DFT results

compound	space group	case	method	result	lab value
Ti2MoC2	C2/m	(20-1) surface, ending in Mo over Ti2C2	r2SCAN	work function φ 4.0 eV	-
Sr3Pd2Zn4	C2/m, no. 12	-	r2SCAN	modulus of rigidity 17.6 GPa; E-modulus 46.8 GPa; Poisson's ratio 0.33; volumetric mass density 5.58 g/cm^3; B 44.3 GPa; universal anisotropy factor A_U 0.26	-
Nb5Cr	Cmmm	+1% biaxial strain in the (001) plane	r2SCAN	volume per atom 17 A^3/atom	-
TeO3	R-3c, no. 167	-	sX-LDA	calculated energy band gap 2.8 eV	band gap = 3.25 eV (VF3-type rhombohedral (phase I, beta-TeO3), powder)